| Compound | Symmetry | System | Theory | Remark | Hole effective mass (harmonic mean over directions) [m₀] | experiment |
|---|---|---|---|---|---|---|
| ZrSnO4 | Cmmm, no. 65 | superlattice, 1/1 stacking | DFT (r2SCAN) | - | 1.713 | - |
| BaCuTeF | P4/nmm, no. 129 | - | DFT (PBEsol) | - | 0.472 | - |
| Hg2GeTe4 | I-42m | - | GLLB-SC | - | 0.165 | Hg2GeTe4 (I-4): hole mass 0.21 m_e (polycrystal, 323 K, density-of-states mass from Seebeck and Hall data) |
| C3H9ISn | P21/m, no. 11 | - | vdW-DF-cx | doubtful | 3.594 | - |